{"formula": "cubic ReO3", "sg": "Pm-3m", "xc": "rev-vdW-DF2", "V/N [A^3/atom]": 14, "experimental value": "volume = 13.02 Å³/atom (diffraction)"}
{"formula": "Be1 Cr1 O4", "sg": "P3121", "xc": "r²SCAN", "V/N [A^3/atom]": 13}
{"formula": "ordered Ga0.5Al0.5N", "sg": "R-3m", "xc": "GGA-PBEsol", "remark": "without LO-TO splitting", "highest optical phonon frequency at Γ [cm^-1]": 683}
{"formula": "monoclinic HfO2", "xc": "HSE06", "calculated E_gap [eV]": 5.7, "experimental value": "band gap = 5.8 eV (monoclinic)"}
{"formula": "3R-ScCuO2", "case": "(10-10) biaxial strain, ε = +3%", "xc": "TASK", "remark": "doubtful", "electron band mass [m0]": 0.77}
{"formula": "HgPtCl6", "sg": "R-3", "xc": "r2SCAN+rVV10, at 300 K with vibrations", "equilibrium volume at 300 K (r2SCAN + phonons) [A^3/atom]": 23.27}
{"formula": "I1 Sb1 Se1", "sg": "Pnma", "xc": "r2SCAN, of the electrons alone", "linear birefringence": 0.915, "optical index n": 3.126}
{"formula": "I4 In1 Na1", "sg": "Pmn21", "xc": "r2SCAN+rVV10", "remark": "without LO-TO splitting", "highest optical phonon frequency at Γ [cm^-1]": 196}
{"formula": "NbIrGe", "sg": "Pnma", "case": "(001) surface, 7.5 Å film", "xc": "GGA-PBE", "⟨dNN⟩ [Å]": 2.553, "film thickness measured between the outermost atomic centers [Å]": 6.147, "min. internuclear distance [Å]": 2.427}
{"formula": "F2 O3 Te2", "sg": "Pmn21", "xc": "r2SCAN+D4", "V/N [A^3/atom]": 17}
{"formula": "Ba2PdH6", "sg": "I4/mmm", "xc": "r²SCAN", "V/N [A^3/atom]": 15}
{"formula": "Al4 Cd1 O7", "sg": "C2/c", "case": "-1.2% [100] uniaxial strain", "xc": "r²SCAN", "a-axis lattice constant [Å]": 12.48, "length of lattice vector b [Å]": 8.892, "lattice constant c [Å]": 5.432, "density [g/cm³]": 3.789, "⟨dNN⟩ [Å]": 1.789, "shortest Al nearest-neighbour distance [Å]": 1.730}